{"compound": "monoclinic ScNaV₂O₇", "space_group": "C2", "method": "PET-OMat-S+D3(BJ) (machine-learned potential)", "remark": "without LO-TO splitting", "highest optical phonon frequency at Γ [cm⁻¹]": 905}
{"compound": "tetragonal ordered Ti₀.₅Zr₀.₅WSi", "space_group": "I4mm", "method": "DFT (PBEsol)", "remark": "without LO-TO splitting", "highest optical phonon frequency at Γ [cm⁻¹]": 396}
{"compound": "monoclinic LiVS₃", "space_group": "Cm", "method": "r2SCAN meta-GGA", "remark": "without LO-TO splitting", "highest optical phonon frequency at Γ [cm⁻¹]": 555}
{"compound": "cubic NaCaCoH₆", "space_group": "F4̄3m", "method": "PET-OMat-S+D3(BJ) (machine-learned potential)", "remark": "without LO-TO splitting", "highest optical phonon frequency at Γ [cm⁻¹]": 1839}
{"compound": "D022 VPt₃", "method": "HSEsol", "remark": "without LO-TO splitting", "highest optical phonon frequency at Γ [cm⁻¹]": 213}
{"compound": "hexagonal Zr₃C₂P", "space_group": "P6₃/mmc", "method": "HSE06 hybrid DFT", "remark": "without LO-TO splitting", "highest optical phonon frequency at Γ [cm⁻¹]": 606}
{"compound": "tetragonal Na₂Bi₂O₂SSe", "space_group": "P4mm", "method": "rev-vdW-DF2", "remark": "without LO-TO splitting", "highest optical phonon frequency at Γ [cm⁻¹]": 429}
{"compound": "Ru6HfGe4", "space_group": "P-6m2", "method": "PET-OMat-S (machine-learned potential)", "remark": "without LO-TO splitting", "highest optical phonon frequency at Γ [cm⁻¹]": 306}
{"compound": "orthorhombic BaLu₂O₄", "space_group": "Pnma", "method": "r2SCAN meta-GGA", "remark": "without LO-TO splitting", "highest optical phonon frequency at Γ [cm⁻¹]": 581}
{"compound": "cubic NbRh₃", "space_group": "Pm3̄m", "system": "+3% equibiaxial strain in (110), other strain components zero", "method": "r2SCAN meta-GGA", "remark": "without LO-TO splitting", "highest optical phonon frequency at Γ [cm⁻¹]": 208}
{"compound": "rhombohedral Sb₃Se₂", "space_group": "R3̄m", "system": "ε_biax = -1.2% in the (0001) plane", "method": "HSE06 hybrid DFT", "remark": "without LO-TO splitting", "highest optical phonon frequency at Γ [cm⁻¹]": 189}
{"compound": "tetragonal ordered In₀.₂₅Ga₀.₅Al₀.₂₅Sb", "space_group": "P4̄2m", "system": "ε_biax = -1% in the (001) plane", "method": "DFT (PBEsol)", "remark": "without LO-TO splitting", "highest optical phonon frequency at Γ [cm⁻¹]": 313}
{"compound": "K2CuIrH6", "space_group": "P-3m1", "system": "+1% biaxial strain in the (0001) plane, other dimensions held", "method": "DFT (PBEsol)", "remark": "without LO-TO splitting", "highest optical phonon frequency at Γ [cm⁻¹]": 1952}
{"compound": "YLaAl2Si2", "space_group": "P-3m1", "method": "DFT (PBEsol)", "remark": "without LO-TO splitting", "highest optical phonon frequency at Γ [cm⁻¹]": 439}
{"compound": "monoclinic Ge₅C", "space_group": "P2₁", "system": "under uniaxial strain of +4.5% in the [010] direction", "method": "PET-MAD-S 1.6 (machine-learned potential)", "remark": "without LO-TO splitting", "highest optical phonon frequency at Γ [cm⁻¹]": 548}
{"compound": "tetragonal TiCu₂Ga₅", "space_group": "I4/mmm", "method": "PET-OMat-S (machine-learned potential)", "remark": "without LO-TO splitting", "highest optical phonon frequency at Γ [cm⁻¹]": 230}
{"compound": "tetragonal Pd₅Pt", "space_group": "P4/mmm", "method": "r2SCAN meta-GGA", "remark": "without LO-TO splitting", "highest optical phonon frequency at Γ [cm⁻¹]": 213}
{"compound": "monoclinic LaHgHfBi₃", "space_group": "P2₁/m", "method": "r2SCAN meta-GGA", "remark": "without LO-TO splitting", "highest optical phonon frequency at Γ [cm⁻¹]": 135}
{"compound": "Li4(OH)3Cl", "space_group": "P21/m", "method": "r2SCAN meta-GGA", "remark": "without LO-TO splitting", "highest optical phonon frequency at Γ [cm⁻¹]": 3793}
{"compound": "hexagonal AlB₂", "space_group": "P6/mmm", "experiment": "highest zone-centre phonon 980 cm⁻¹ (hexagonal AlB2-type, Raman scattering)", "method": "r2SCAN meta-GGA", "remark": "without LO-TO splitting", "highest optical phonon frequency at Γ [cm⁻¹]": 993}
{"compound": "HfTi2SiC4", "space_group": "P3m1", "method": "PET-OMat-S+D3(BJ) (machine-learned potential)", "remark": "without LO-TO splitting", "highest optical phonon frequency at Γ [cm⁻¹]": 812}
{"compound": "cubic CaPdAg₄", "space_group": "F4̄3m", "method": "DFT (PBEsol)", "remark": "without LO-TO splitting", "highest optical phonon frequency at Γ [cm⁻¹]": 269}
{"compound": "tetragonal BSb", "space_group": "P4₂/mnm", "method": "DFT (PBEsol)", "remark": "without LO-TO splitting", "highest optical phonon frequency at Γ [cm⁻¹]": 662}
{"compound": "half-Heusler LaPtBi", "method": "r2SCAN meta-GGA", "remark": "without LO-TO splitting", "highest optical phonon frequency at Γ [cm⁻¹]": 132}